Measurements on unstrained CdS (F-43m) find a volume of 24.81 Å³/atom (diffraction). When hawleyite (cadmium sulfide) (biaxially strained by -0.5% in the (110) plane) is calculated with Stillinger-Weber (force field), the V/N is 25 A^3/atom.
We ran r²SCAN on SrRh2Ge (Cmcm) and found that its ΔEf is -0.7 eV atom⁻¹.
We ran r²SCAN on LaZnSn (P-6m2) and found that its visible light transmittance of a 10 nm film is 31 %, its spectral width of the hyperbolic regime is 0.00 eV and its average interband dielectric loss factor ε″ over the 800–2500 nm band is 13.
We ran r²SCAN on a (141)-oriented surface of MoFe₂B₄ (Immm, no. 71) and found that its electron work function is 4.6 eV.
When V₆CrGa (Pm3̄, no. 200) is calculated with r²SCAN, the ΔEf is -0.1 eV atom⁻¹.
When the In₀.₇₅Ga₀.₂₅As₀.₉₃₇₅Sb₀.₀₆₂₅/In₀.₄₃₇₅Al₀.₃₇₅Ga₀.₁₈₇₅As₀.₇₅Sb₀.₂₅ heterojunction on a (001) In₀.₇₅Ga₀.₂₅As₀.₉₃₇₅Sb₀.₀₆₂₅ substrate is calculated with HSE06 + SOC, the electron barrier from In₀.₇₅Ga₀.₂₅As₀.₉₃₇₅Sb₀.₀₆₂₅ into In₀.₄₃₇₅Al₀.₃₇₅Ga₀.₁₈₇₅As₀.₇₅Sb₀.₂₅ is 0.544 eV, the hole barrier from In₀.₇₅Ga₀.₂₅As₀.₉₃₇₅Sb₀.₀₆₂₅ into In₀.₄₃₇₅Al₀.₃₇₅Ga₀.₁₈₇₅As₀.₇₅Sb₀.₂₅ is -0.0509 eV, the calculated Eg(In₀.₇₅Ga₀.₂₅As₀.₉₃₇₅Sb₀.₀₆₂₅) is 0.322 eV and the calculated Eg(In₀.₄₃₇₅Al₀.₃₇₅Ga₀.₁₈₇₅As₀.₇₅Sb₀.₂₅) is 0.816 eV.
We ran r²SCAN+rVV10 on K₂LaUTe₄ (P2/m, no. 10) and found that its opposite-spin valence band edge below the VBM is 1.49 eV and its conduction band edge splitting ΔEc between spin channels is 0.22 eV.
When CaSc₃Fe (Pm3̄m, no. 221) is calculated with r²SCAN, the Sc–Fe nearest-neighbor distance is 2.50 Å and the Ca–Sc nearest-neighbor distance is 3.54 Å.
We ran r²SCAN+U on Ni₃O₂(BO₃) (P2/m, no. 10) and found that its C46 is 0.5 GPa.
We ran r²SCAN on HfZrPt₆ (P6₃/mmc, no. 194) and found that its C11 is 408 GPa, its C12 is 172 GPa, its C13 is 159 GPa, its C33 is 418 GPa and its C44 is 96.5 GPa.
We ran r²SCAN on a (130)-oriented surface of MgNi₂V₂O₈ (Cmce, no. 64) and found that its surface energy σ is 1.1 J m⁻².
We ran r²SCAN+rVV10 on Rb₂NiAs₂ (Cmcm, no. 63) and found that its bulk/shear modulus ratio is 1.87, its P-wave velocity VP is 3.08 km s⁻¹, its sound velocity vT (shear mode) is 1.72 km s⁻¹, its average acoustic velocity is 1.92 km s⁻¹, its ΘD is 187 K and its κL,min is 0.39 W/m-K.